Task: estimate the PBEsol on HSE06 bands with spin–orbit coupling result for Ge2N2O (Imm2) ((001) in-plane biaxial strain of +1.6%).
Answer: isotropically averaged electron mobility μ_e at 300 K 236.0 cm² V⁻¹ s⁻¹, electron mobility μ_n (avg. in strained plane, T = 300 K) 239.0 cm² V⁻¹ s⁻¹ and μ_e,⊥(300 K) along the strain-plane normal 230.1 cm² V⁻¹ s⁻¹

Task: estimate the PBEsol on HSE06 bands with spin–orbit coupling result for chalcopyrite-type zinc tin diphosphide.
Answer: isotropically averaged electron mobility μ_e at 300 K 3956 cm² V⁻¹ s⁻¹, electron mobility (⊥ c, 300 K) 4062 cm² V⁻¹ s⁻¹, c-axis electron mobility at 300 K 3743 cm² V⁻¹ s⁻¹, μ_p at 300 K (isotropic average) 248.1 cm² V⁻¹ s⁻¹, in-plane (ab) hole mobility at 300 K 250.9 cm² V⁻¹ s⁻¹ and hole mobility along the c axis at 300 K 242.4 cm² V⁻¹ s⁻¹
As measured, it has a hole mobility of 55 cm²/(V s) (295 K).